Computed values

DFT (r2SCAN) gives LaY5Au4 (P4/mmm) a bulk modulus of 63 GPa. DFT-PBEsol predicts that Hf2TiN3 (I4/mmm) has a bulk modulus of 280 GPa. EAM (force field) predicts that Co3FeTi4 (#139) (I4/mmm configuration, 50% heteroatomic pairs) has a bulk modulus of 132 GPa. DFT (r2SCAN) gives La2Pd6Sb (C2/m) a bulk modulus of 116 GPa. DFT-PBEsol gives GaCuTi4 (#97) a bulk modulus of 130 GPa. Experimentally, Li2O (Fm-3m) has a bulk modulus of 82 GPa (300 K, from elastic constants by inelastic neutron scattering). DFT (r2SCAN) gives Li2O (P42/mnm) a bulk modulus of 71 GPa. DFT (r2SCAN) predicts that Fe5V (#123) has a bulk modulus of 156 GPa. r²SCAN+U gives Na2Mn3Cl8 (R-3m) a bulk modulus of 27 GPa. DFT (r2SCAN) gives Al5Fe6Mo (#71) a bulk modulus of 122 GPa. PET-OMat-S (machine-learned potential) predicts that AuW2 (#12) has a bulk modulus of 209 GPa. PET-OMAD-S (machine-learned potential) predicts that ordered AlSb0.5As0.5 (#187) (3/3 superlattice) has a bulk modulus of 70 GPa. DFT (r2SCAN) predicts that TiSc2O5 (#12) has a bulk modulus of 160 GPa. DFT-PBEsol gives Al4InSb2As3 (#119) a bulk modulus of 60 GPa. r²SCAN+U gives InFeBi2O6 (#146) a bulk modulus of 100 GPa. DFT (r2SCAN) predicts that NiCo2Si (#216) has a bulk modulus of 217 GPa. PET-MAD-S 1.6 (machine-learned potential) predicts that Rb6Fr2Te3Se (#42) has a bulk modulus of 12 GPa.